We ran DFT (r2SCAN) on K3NaW2O8 (space group C2/c, #15) and found that its G-modulus is 17.1 GPa, its Young's modulus (Y) is 43.2 GPa, its Poisson's coefficient ν is 0.26, its mass density is 4.42 g/cm3, its modulus of hydrostatic compression is 29.0 GPa and its universal anisotropy is 0.92.
When SrBi3CuS6 (space group Pmc21, #26) is calculated with DFT (r2SCAN), the second-order elastic constant C44 is 25.0 GPa, the second-order elastic constant C55 is 15.2 GPa and the second-order elastic constant C66 is 29.6 GPa.
When Ta3Cu2 (space group I4/mmm, #139) is calculated with DFT (r2SCAN), the lowest zone-centre optic mode frequency (negative when imaginary) is 98.03 cm⁻¹.
When SrLa2S2F4 (space group I4/mmm, #139) is calculated with DFT (r2SCAN), the Pugh's ductility index (B/G) is 1.94, the longitudinal speed of sound is 5.47 km s⁻¹, the transverse sound velocity is 3.03 km s⁻¹, the vm is 3.37 km s⁻¹, the TD is 382 K and the minimal lattice thermal conductivity (k_min) is 0.93 W/(m·K).
When ScVO4 (I41/amd) is measured, the volume is 11.72 Å³/atom (diffraction). When zircon-type ScVO4 is calculated with r2SCAN+D3(BJ)-ATM, the volume is 11.6 Å³/atom.
We ran r2SCAN+rVV10 on In4As3Se(102) (space group I-42m, #121) and found that its work function is 4.07 eV.
When Ni4InGa5 (space group Cm) is calculated with SOGGA, the volume is 14.0 Å³/atom.
When Li3SrAlO4 (space group P-1) is calculated with r2SCAN+rVV10, the mass density is 3.45 g/cm3, the ΔE vs. competing phases is 1 meV atom⁻¹ and the E_coh is 5.13 eV atom⁻¹.
When p-type carriers in InSnF3 (space group Cm, #8) is calculated with r2SCAN+SOC, the S at carrier concentration 1e+18 cm⁻³ and T = 900 K is 626 μV/K, the S at carrier concentration 1e+19 cm⁻³ and T = 900 K is 428 μV/K, the S at carrier concentration 1e+20 cm⁻³ and T = 900 K is 237 μV/K and the S at carrier concentration 1e+21 cm⁻³ and T = 900 K is 88 μV/K.
We ran DFT (r2SCAN) on AgMnS2 (space group Cm) and found that its density of states at the Fermi energy is 0.24 per eV per atom.
We ran hybrid DFT (HSE06) on the (100) surface of K2ThAu2Te4 (space group C2/m) (8.1 Å film) and found that its average nearest-neighbor distance is 2.926 Å, its slab thickness between the outermost nuclei is 6.260 Å and its min. internuclear distance is 2.676 Å.
When a ScGa2 contact to 3C-SiC(100) is calculated with DFT (r2SCAN), the interface energy is 1.75 J/m².
When FeRuRh6 (space group P4/mmm, #123) is calculated with DFT (r2SCAN), the heat of formation is -0.04 eV atom⁻¹.
When Rb2SbB3O8 (space group P21/c) is calculated with DFT (r2SCAN), the electron effective mass me* at 15° from a is 0.59 m₀, the b-axis electron effective mass is 0.72 m₀ and the electron effective mass at 15° from c* is 0.81 m₀.
We ran DFT (r2SCAN) on orthorhombic perovskite LaTiO2N (space group Imma, #74) and found that its energy above hull (E_hull) is 51 meV atom⁻¹, its E_coh is 6.76 eV atom⁻¹ and its mass density is 6.32 g/cm3.
We ran DFT (r2SCAN) on Ge4SSeTe2 (space group R3m, #160) and found that its calculated E_gap is 0.47 eV.
We ran DFT (r2SCAN) on SrCuSi (space group P-6m2, #187) and found that its resistivity ρ at 300 K is 18.0 μΩ·cm.
When UPd5Al2 (space group I4/mmm) is calculated with DFT (r2SCAN), the saturation magnetization is 0.23 T and the spin polarization at EF is 66 %.
We ran DFT-PBEsol on Ga8In4AsPSb10 (space group Cm, #8) and found that its volume is 29.3 Å³/atom.
We ran DFT (r2SCAN) on Fe5Al2SiB2 (space group Pm) and found that its volume is 10.1 Å³/atom.
When Sr4GdBiO8 (space group P2/m, #10) is calculated with r2SCAN shifted to the HSE06 gap, the calculated E_onset − Eg is 0.13 eV, the photon energy at which the direct absorption coefficient reaches 10 μm⁻¹ is 1.79 eV, the linear absorption coefficient (direct transitions, 589 nm) is 5.5 per μm and the limiting efficiency of a 0.5-micrometre-thick solar cell based on the direct absorption spectrum is 29.4 %.
When Au2Zn2F7 (space group C2/m, #12) is calculated with TM (remark: doubtful: the average over energy may be far from the value at the Fermi level itself, and can even change the other way), the density of states N(E) averaged over approximately EF ± 0.4 eV is 0.256 states/eV per atom.
When GdFeB4 (space group Pbam, #55) is calculated with DFT (r2SCAN), the main component Vzz of the EFG tensor at Gd is -3.73 ×10²¹ V/m², the Gd quadrupolar asymmetry parameter ηQ is 0.05, the Gd quadrupolar coupling magnitude is 114 MHz, the highest-frequency Gd NQR line is 57.3 MHz, the main component Vzz of the EFG tensor at Fe is -1.20 ×10²¹ V/m² and the Fe quadrupolar asymmetry parameter ηQ is 0.29.
When Mo(100) [Im-3m] on top of ZrO2(001) [P42/nmc], lattice match 2 is calculated with r2SCAN+rVV10 (remark: this method failed a lab check: work of separation), the work of separation (WoS) is 2.39 J/m².
When Sn-119 Moessbauer spectrometry of Ga2SnGeS6 (space group Fdd2, #43) is calculated with r2SCAN+rVV10, the Sn IS vs. CaSnO3 or SnO2 is 3.90 mm/s, the Sn Mössbauer ΔEQ is -0.66 mm/s, the main component Vzz of the EFG tensor at Sn is 7.31 ×10²¹ V/m² and the Sn quadrupolar asymmetry parameter ηQ is 0.76.
When PbTe2 (space group I4/mcm) is calculated with AM05, the density of states N(E) averaged over approximately EF ± 0.2 eV is 0.166 states/eV per atom.
When a S interstitial (S_{i}) in olivine-type Ca2SiS4 (at the chemical potential limit most favorable to the defect) is calculated with r2SCAN with HSE06 band edges, the energy of defect formation with the Fermi level at the gap centre is 0.95 eV.
We ran SOGGA on In5GaAs2Sb4 (space group C2, #5) (biaxially strained by +1.5% in the (001) plane) and found that its volume is 31.5 Å³/atom.
When a Zr interstitial (Zr_{i}) in t-ZrO2 is calculated with hybrid DFT (HSE06) (remark: further charges may be stable), the trap level Et − Ev (+4/+3) is 3.71 eV, the trap depth Ec − Et (+4/+3) is 2.01 eV, the trap level Et − Ev (+3/+2) is 3.77 eV, the trap depth Ec − Et (+3/+2) is 1.94 eV, the trap level Et − Ev (+2/+1) is 4.17 eV and the trap depth Ec − Et (+2/+1) is 1.55 eV.
Experimentally, PdSe (P42/m) has a density of 7.8 g/cm³. We ran DFT (r2SCAN) on PdSe (space group R3m, #160) and found that its mass density is 7.96 g/cm3, its ΔE vs. competing phases is 57 meV atom⁻¹ and its total DOS at the Fermi energy is 0.44 per eV per atom.
When the (110) surface of Nd3TaO7 (space group C2221) (ending in O over 2 O, from the bulk band edges) is calculated with DFT (r2SCAN) (remark: 4f levels left out), the surface EA is 2.05 eV.
When Ba3SrAu (space group Cm) is calculated with DFT (r2SCAN), the net μ_spin (SOC) is 0.21 μB per formula unit.